DFT results

We ran r²SCAN on TlMg12Zn3Se16 [I-43m] and found that its formation enthalpy is -1.25 eV per atom.
When YScGa [P4/nmm] is calculated with PBEsol, the N(E) within ~0.4 eV of EF is 1.267 states/eV per atom.
When Mg2MnB6 [Pbam] is calculated with r²SCAN, the average volume per atom is 9.0 Å^3/atom.
We ran r²SCAN+rVV10 on C15H15N5O3Zn [P-1] and found that its number of electrons in occupied 3d states per Zn atom is 9.9, its occupied Zn 3d band center relative to the valence band maximum is -4.86 eV, its number of electrons in occupied 2p states per C atom is 2.7, its occupied C 2p band center relative to the valence band maximum is -5.45 eV, its number of electrons in occupied 2p states per O atom is 4.8 and its occupied O 2p band center relative to the valence band maximum is -3.67 eV.
When an interstitial Cu atom (Cu_i) in cassiterite (SnO2) is calculated with r²SCAN with HSE06 band edges, the ZPL energy for hole capture by the +1 charge state is 2.19 eV, the reorganisation energy λ for hole capture by a centre of charge +1 is 0.90 eV, the avg. phonon energy (h⁺ capture at q = +1) is 56 meV, the lower-bound Huang-Rhys factor for capture of a hole by the defect with charge +1 is 16.2, the classical activation barrier to radiationless hole capture at a centre of charge +1 is 0.46 eV and the peak emission energy Eem for hole capture at charge +1 (if radiative) is 1.29 eV.
When Sr2Ta2O5N [P4/mmm] is calculated with r²SCAN, the real part ε1 of the complex permittivity for 633 nm light is 1.5 and the optical dielectric constant (imaginary part, 633 nm) is 0.29.
We ran r²SCAN on EuPd2In7 [I4/mmm] and found that its Pd quadrupolar coupling magnitude is 34.3 MHz and its highest ν_NQR(Pd) is 10.3 MHz.
We ran PBEsol on 4H-SiC [P6_3mc] (-1% biaxial strain in the (10-10) plane) and found that its lowest zone-centre optic mode frequency (negative when imaginary) is 186.5 1/cm, its mean phonon thermal conductivity κph at a temperature of 300 K is 457.7 W m-1 K-1, its basal-plane (⊥ c) lattice thermal conductivity at T = 300 K is 486.7 W m-1 K-1, its c-axis phonon thermal conductivity κph at T = 300 K is 399.6 W m-1 K-1 and its κl,avg (300 K, no isotope scattering) is 518.5 W m-1 K-1. Measurements on SiC (4H, P63mc) find a thermal conductivity of 4.8 W/(cm K) (single crystal, 5e+15 carriers per cm³, in the basal plane, 298 K, n-type, steady-state temperature difference). Measurements on unstrained SiC (4H, P63mc) find a thermal conductivity of 5 W/(cm K) and a thermal conductivity of 345 W/(m K) (single crystal, along c, 300 K, semi-insulating).
We ran r²SCAN on YPd2GeSi(001) [I4mm] (terminated by Y over Si and, on the other side, terminated by Ge over 2 Pd) and found that its γ_avg is 1.53 J/m^2 and its mean tensile surface stress averaged over in-plane directions is 0.6 N/m.
When Fr2PaAt6 [Fm-3m] is calculated with r²SCAN+rVV10, the number of electrons in occupied 6d states per Pa atom is 2.4, the occupied Pa 6d band center relative to the valence band maximum is -3.72 eV, the number of electrons in occupied 5f states per Pa atom is 1.9, the occupied Pa 5f band center relative to the valence band maximum is -0.77 eV, the number of electrons in occupied 6p states per At atom is 5.3 and the occupied At 6p band center relative to the valence band maximum is -2.40 eV.
When MgMnW2O8 [P2] (spins up-up-down) is calculated with PBEsol+SOC, the magnetic moment per atom is 0.14 μ_B/atom.
We ran r²SCAN+rVV10 on the (201) surface of KIn3Cl6 [Pmc21] (remark: perhaps lowered by a distortion) and found that its surface energy per unit area is 0.08 J/m^2.
We ran r²SCAN on Fe2Pd3Au [P4/mmm] and found that its magnetic moment per atom is 1.21 μ_B/atom.
We ran LDA on BaMgSi(010) [Pnma] (11.9 Å film) and found that its surface ionization energy is 3.19 eV.
When substitutional N on the Se site (N_Se) in BiSe2 [C2/m] (site 4i at 0.39 0 0.93) is calculated with r²SCAN+rVV10 with HSE06 band edges, the number of unpaired spins in charge state +1 is 2, the number of unpaired spins in charge state 0 is 1 and the number of unpaired spins in charge state -1 is 0.00.
When Mg5Rh6Te [Cmmm] is calculated with r²SCAN, the total DOS at the Fermi energy calculated with SOC is 0.24 per eV per atom.
We ran r²SCAN on Pd6GeSb2 [P-62m] and found that its formation enthalpy is -0.46 eV per atom.
When RbAuI4O12 [C2] is calculated with MACE-MPA-0 (machine-learned potential), the average volume per atom is 18.4 Å^3/atom. Experiment gives RbAuI4O12 (C2) a volume of 16.34 Å³/atom (293 K, diffraction).
We ran SevenNet-l3i5 (machine-learned potential) on AgSbF6 [R-3] and found that its lowest zone-centre optic mode frequency (negative when imaginary) is 49.53 1/cm.
When Rh6PdPt [C2/m] is calculated with r²SCAN, the average Bader charge of Rh is 0.06 e, the average Bader charge of Pd is -0.08 e and the average Bader charge of Pt is -0.29 e.
When tetragonal SrO2 (001) covered by hexagonal Re (0001) is calculated with r²SCAN+rVV10 with HSE06 band edges (remark: this method failed a lab check: a barrier's change between two metals on one substrate), the barrier height ΦBn is 3.89 eV and the barrier height ΦBp is 0.815 eV.
We ran HSE06 on Sc3Au2Zn [P4/mmm] and found that its lowest zone-centre optic mode frequency (negative when imaginary) is 57.01 1/cm.
We ran r²SCAN+rVV10 on a film of CrB-type NiB (010) on cubic LaPd3 (100) and found that its ideal work of separation (W_sep) is 3.94 J/m^2, its shortest nearest-neighbor distance across the interface is 2.14 Å and its work function difference (NiB minus LaPd3) is 0.28 eV.
When P6/mmm MgB2(10-10) on P-4m2 InGaAs2(112) [zincblende (110)] is calculated with r²SCAN+rVV10 (remark: this method failed a lab check: work of separation), the ideal work of separation (W_sep) is 1.70 J/m^2.